VW₃ (space group Fm3̄m, no. 225) (start: r²SCAN) was studied in G₀W₀@r2SCAN, where its lifetime of electrons at 2 eV by G0W0 equals 15.0 fs, its inelastic mean free path of electrons at 2 eV by G0W0 equals 8.5 nm, its lifetime of holes at 2 eV by G0W0 equals 9.7 fs, its inelastic mean free path of holes at 2 eV by G0W0 equals 4.0 nm and its inelastic mean free path of electrons at 5 eV by G0W0 equals 1.1 nm.

Within DFT-PBEsol, ScAgSn₂ (space group P4/mmm, no. 123) is found to have a formation energy of -0.4 eV per atom.

Mn₂Co (space group I4/mmm, no. 139) was studied in DFT-r2SCAN, where its largest atomic moment equals 3.40 μB, its magnetisation equals 0.00 T, its size of the spin polarisation at Fermi level equals 0.00 % and its lead of parallel spins over the best other order equals -182.9 meV per magnetic atom.

orthorhombic AgCNS was studied in DFT-r2SCAN, where its volume equals 20 Å³ per atom. Measurements on it find a volume of 20.16 Å³/atom (diffraction).